Computed values

Formula & Symmetry & System & Theory & Remark & Static k value & measured \\
\hline
LiCaCoH$_{6}$ & F$\bar{4}$3m, #216 & - & PBEsol & - & 11.4 & - \\
PdF2-type cobalt difluoride & - & - & r2SCAN+U and HSE06 & - & 9.7 & CoF2 (rutile, P42/mnm): static permittivity 5.79 (single crystal, in the basal plane, 300 K, infrared reflectivity) \\
RbKS & F$\bar{4}$3m, #216 & - & PBEsol & - & 6.3 & - \\
wurtzite beryllium selenide & P6$_{3}$mc, #186 & - & r²SCAN & - & 7.4 & - \\
cubic BZO & Pm$\bar{3}$m, #221 & +1.5% shear deformation between [110] and [001] & SG4 & - & 71.4 & unstrained BaZrO3 (perovskite, Pm-3m): static permittivity 43 (298 K) \\
Cs$_{2}$SCl$_{4}$Br$_{2}$ & I4/mmm, #139 & - & PBEsol & - & 8.0 & - \\
cubic nickel monoxide & - & - & HSEsol & - & 11.8 & static permittivity 11.75 (298 K) \\
ordered Ba$_{0.75}$Ca$_{0.25}$Te & P4/mmm, #123 & - & PBEsol & - & 16.7 & - \\
SbTeI & C2/m & - & r2SCAN and r2SCAN+rVV10 & - & 43.1 & - \\
Sr$_{2}$MgCrN$_{4}$ & Pmmn, #59 & - & r²SCAN & - & 14.6 & - \\
Ba$_{2}$BeN$_{2}$ & I4/mmm, #139 & -0.75% [100] uniaxial strain & r²SCAN & doubtful & 34.1 & - \\
BiIn$_{2}$Te$_{4}$ & P4/nnc, #126 & - & r2SCAN and r2SCAN+rVV10 & - & 19.7 & - \\
BaCuTiS$_{3}$ & Cmcm, #63 & - & r2SCAN and HSE06 & - & 19.0 & - \\
thallium(I) orthophosphate (Tl$_{3}$PO$_{4}$) & P6$_{3}$, #173 & - & r²SCAN & - & 12.9 & - \\
KGa$_{3}$ & I$\bar{4}$m2, #119 & - & r²SCAN & - & 29.8 & - \\
ordered Sr$_{0.5}$Ca$_{0.5}$F$_{2}$ & I4$_{1}$/amd, #141 & - & r²SCAN & - & 7.2 & - \\